KTl2AcBr6 in P21/c, #14 | r2SCAN+rVV10 | calculated VBM–CBM gap 4.09 eV
PbNbVO6 in P3 | r²SCAN | calculated VBM–CBM gap 2.09 eV
Pt3CuAl2 in P4/mmm, (110) surface, 4.0 Å film | HSE | calculated VBM–CBM gap 0.00 eV
Li3Sc3HfS8 in R-3m, #166 | HSE | calculated VBM–CBM gap 2.32 eV
PuGa3 in R-3m | r²SCAN | calculated VBM–CBM gap 0.00 eV; vs measured: band gap = 0 eV (rhombohedral, a metal, no gap)
VBO4 in I41/amd | HSE | calculated VBM–CBM gap 2.39 eV
Li3As11 in Cm, #8 | HSE | calculated VBM–CBM gap 1.18 eV
C6H8O2N3Cl in P21/c | r2SCAN+D4 | calculated VBM–CBM gap 3.69 eV
RbLi2F3 in I4/mmm, #139 | HSE | calculated VBM–CBM gap 9.31 eV
ZnPdBr6 in C2/m, #12 | HSE | calculated VBM–CBM gap 1.19 eV
Hf3PtS8 in P-3m1 | HSE06+D3(BJ) | calculated VBM–CBM gap 1.51 eV
Ti2BiSbAs2 in Cm, #8 | HISS | calculated VBM–CBM gap 0.00 eV
C2N2O in Cmce, #64 | PBEsol0 | calculated VBM–CBM gap 7.28 eV
BiInS3 in Cmc21, #36 | HSE06+D3(BJ) | calculated VBM–CBM gap 2.29 eV; vs measured: BiInS3 (Pnma): band gap = 1.3 eV (film, 500 nm, optical absorption)
WMoIrAl in F-43m, #216 | r²SCAN | calculated VBM–CBM gap 0.00 eV
Rb2(O2)(OH) in Fmmm, #69 | HSE | calculated VBM–CBM gap 2.53 eV